Laboratory data

compound	value (lab-measured) [kJ/mol]
Bi2Se3 (R-3m, 298 K): Heat released on forming Bi2SeTe2 (two thirds of Se replaced by Te) from Bi2Se3 and Bi2Te3 at 298 K, per mole of formula units; this is minus the mixing enthalpy, so a positive value means exothermic mixing	2.3
BaTiO3 (Pm-3m): Interaction parameter (lambda) of the enthalpy of mixing of BaTiO3 with SrTiO3 in (Ba,Sr)TiO3 solid solutions, 8.5 +/- 3.8 kJ/mol; positive means that mixing is endothermic	8.5
Y2O3 (Ia-3, powder): Enthalpy of the transition of Y2O3 from cubic C-type (Ia-3) to monoclinic B-type (C2/m), H(B) minus H(C) per mole of Y2O3; positive means the monoclinic phase lies higher. Obtained with the Clausius-Clapeyron equation from the measured high-pressure, high-temperature phase boundary, not by calorimetry	12.83
V (Im-3m): Activation energy for diffusion of dissolved interstitial carbon in unalloyed bcc vanadium, per mole of carbon; a positive migration barrier, not a formation or solution energy	116.3